First-principles data

formula	symmetry	system	functional	result	expt.
fluorite-type strontium fluoride (SrF2)	-	at 6 GPa	PET-OMAD-S (machine-learned potential)	lowest zone-centre optic mode frequency (negative when imaginary) 253.9 cm⁻¹; average linear thermal expansion coefficient at room temperature 13.41 10⁻⁶/K; Grüneisen γ(300 K) 1.594; isobaric heat capacity at room temperature 67.71 J/(mol K); S(298.15 K) 75.12 J/(mol K)	SrF2 (CaF2 structure, Fm-3m) at ambient pressure: Grüneisen parameter 1.62 (thermodynamic); SrF2 (Fm-3m) at ambient pressure: heat capacity 69.9 J/(mol K) (polycrystal, cast), standard entropy 82.13 J/(mol K) (298 K); SrF2 (fluorite, Fm-3m) at ambient pressure: linear thermal expansion coefficient 18.1 10⁻⁶/K (single crystal)
ZrGeO4	I41/a	-	PET-OMAD-S (machine-learned potential)	lowest zone-centre optic mode frequency (negative when imaginary) 158.4 cm⁻¹; average linear thermal expansion coefficient at room temperature 4.936 10⁻⁶/K; Grüneisen γ(300 K) 1.099; isobaric heat capacity at room temperature 109.50 J/(mol K); S(298.15 K) 97.20 J/(mol K)	-
AuCu3-type YIn3	#221	-	DFT (PBEsol)	lowest zone-centre optic mode frequency (negative when imaginary) 94.73 cm⁻¹; average linear thermal expansion coefficient at room temperature 17.34 10⁻⁶/K; Grüneisen γ(300 K) 1.899; isobaric heat capacity at room temperature 101.64 J/(mol K); S(298.15 K) 176.72 J/(mol K)	linear thermal expansion coefficient 18.2 10⁻⁶/K (293 K, X-ray diffraction)
C2 Pt1 Rb2	#164	-	DFT (PBEsol)	lowest zone-centre optic mode frequency (negative when imaginary) 36.78 cm⁻¹; average linear thermal expansion coefficient at room temperature 20.74 10⁻⁶/K; CTE perpendicular to c at room temperature 34.54 10⁻⁶/K; αc at room temperature -6.866 10⁻⁶/K; Grüneisen γ(300 K) 1.264; isobaric heat capacity at room temperature 106.15 J/(mol K)	-
Na1 O2 Tl1	#166	-	PET-OMAD-S (machine-learned potential)	lowest zone-centre optic mode frequency (negative when imaginary) 129.5 cm⁻¹; average linear thermal expansion coefficient at room temperature 20.50 10⁻⁶/K; CTE perpendicular to c at room temperature 14.37 10⁻⁶/K; αc at room temperature 32.75 10⁻⁶/K; Grüneisen γ(300 K) 1.708; isobaric heat capacity at room temperature 91.20 J/(mol K)	-
ordered In0.75Al0.25As	#115	-	DFT (PBEsol)	lowest zone-centre optic mode frequency (negative when imaginary) 47.63 cm⁻¹; average linear thermal expansion coefficient at room temperature 4.845 10⁻⁶/K; Grüneisen γ(300 K) 0.597; isobaric heat capacity at room temperature 46.94 J/(mol K); S(298.15 K) 72.52 J/(mol K)	-
Cd1 Pb2 S3	#164	-	PET-OMAD-S (machine-learned potential)	lowest zone-centre optic mode frequency (negative when imaginary) 47.14 cm⁻¹; average linear thermal expansion coefficient at room temperature 19.71 10⁻⁶/K; CTE perpendicular to c at room temperature -1.542 10⁻⁶/K; αc at room temperature 62.22 10⁻⁶/K; Grüneisen γ(300 K) 2.158; isobaric heat capacity at room temperature 150.12 J/(mol K)	-
rutile osmium dioxide (OsO2)	-	-	DFT (PBEsol)	lowest zone-centre optic mode frequency (negative when imaginary) 153.3 cm⁻¹; average linear thermal expansion coefficient at room temperature 2.355 10⁻⁶/K; Grüneisen γ(300 K) 0.759; isobaric heat capacity at room temperature 54.63 J/(mol K); S(298.15 K) 52.17 J/(mol K)	linear thermal expansion coefficient 0 10⁻⁶/K (rutile, along c, 298 K), heat capacity 57.09 J/(mol K) (tetragonal, 298 K), standard entropy 12.4 cal/(mol K) (298 K)
zhangpeishanite (BaFCl)	-	at 3 GPa	DFT (PBEsol)	lowest zone-centre optic mode frequency (negative when imaginary) 82.78 cm⁻¹; average linear thermal expansion coefficient at room temperature 15.96 10⁻⁶/K; CTE perpendicular to c at room temperature 19.07 10⁻⁶/K; αc at room temperature 9.741 10⁻⁶/K; Grüneisen γ(300 K) 1.654; isobaric heat capacity at room temperature 71.85 J/(mol K)	-
In2 Ir1 Li1	#225	-	DFT (PBEsol)	lowest zone-centre optic mode frequency (negative when imaginary) 127.8 cm⁻¹; average linear thermal expansion coefficient at room temperature 13.38 10⁻⁶/K; Grüneisen γ(300 K) 2.041; isobaric heat capacity at room temperature 96.44 J/(mol K); S(298.15 K) 145.48 J/(mol K)	-
Be1 Se1 Te1 Zn1	#160	-	DFT (PBEsol)	lowest zone-centre optic mode frequency (negative when imaginary) 60.93 cm⁻¹; average linear thermal expansion coefficient at room temperature 7.887 10⁻⁶/K; CTE perpendicular to c at room temperature 8.105 10⁻⁶/K; αc at room temperature 7.452 10⁻⁶/K; Grüneisen γ(300 K) 0.896; isobaric heat capacity at room temperature 88.92 J/(mol K)	-
hexagonal niobium diboride (NbB2)	-	at 4 GPa	DFT (PBEsol)	lowest zone-centre optic mode frequency (negative when imaginary) 445.9 cm⁻¹; average linear thermal expansion coefficient at room temperature 5.222 10⁻⁶/K; CTE perpendicular to c at room temperature 2.766 10⁻⁶/K; αc at room temperature 10.14 10⁻⁶/K; Grüneisen γ(300 K) 1.669; isobaric heat capacity at room temperature 48.81 J/(mol K)	NbB2 (P6/mmm) at ambient pressure: linear thermal expansion coefficient 8.2 10⁻⁶/K (mean coefficient, dilatometry), linear thermal expansion coefficient 5.51 10⁻⁶/K (polycrystal, in the basal plane, 298 to 1023 K, high-temperature X-ray diffraction), linear thermal expansion coefficient 8.5 10⁻⁶/K (powder, along c, 300 K, high-temperature X-ray diffraction); NbB2 (hexagonal, P6/mmm) at ambient pressure: heat capacity 48 J/(mol K)
Cu3 Sn1	#221	-	PET-OMAD-S (machine-learned potential)	lowest zone-centre optic mode frequency (negative when imaginary) 100.3 cm⁻¹; average linear thermal expansion coefficient at room temperature 24.11 10⁻⁶/K; Grüneisen γ(300 K) 2.825; isobaric heat capacity at room temperature 102.28 J/(mol K); S(298.15 K) 158.36 J/(mol K)	Cu3 Sn1 (orthorhombic, Cmcm): linear thermal expansion coefficient 18.2 10⁻⁶/K (298 to 333 K); Cu3 Sn1 (phase not stated): heat capacity 101 J/(mol K) (298 K)
aluminum niobate (AlNbO4)	#15	-	DFT (PBEsol)	lowest zone-centre optic mode frequency (negative when imaginary) 163.7 cm⁻¹; average linear thermal expansion coefficient at room temperature 9.373 10⁻⁶/K; Grüneisen γ(300 K) 2.043; isobaric heat capacity at room temperature 105.72 J/(mol K); S(298.15 K) 84.18 J/(mol K)	AlNbO4 (C2/m): heat capacity 98.88 J/(mol K) (polycrystal, 273 K, DSC)
PbSnSe2	R-3m	-	DFT (PBEsol)	lowest zone-centre optic mode frequency (negative when imaginary) 44.07 cm⁻¹; average linear thermal expansion coefficient at room temperature 19.11 10⁻⁶/K; Grüneisen γ(300 K) 2.111; isobaric heat capacity at room temperature 101.68 J/(mol K); S(298.15 K) 194.48 J/(mol K)	-
ordered In0.25Al0.75Sb	#160	-	PET-OMAD-S (machine-learned potential)	lowest zone-centre optic mode frequency (negative when imaginary) 32.09 cm⁻¹; average linear thermal expansion coefficient at room temperature 3.351 10⁻⁶/K; Grüneisen γ(300 K) 0.385; isobaric heat capacity at room temperature 46.40 J/(mol K); S(298.15 K) 71.16 J/(mol K)	-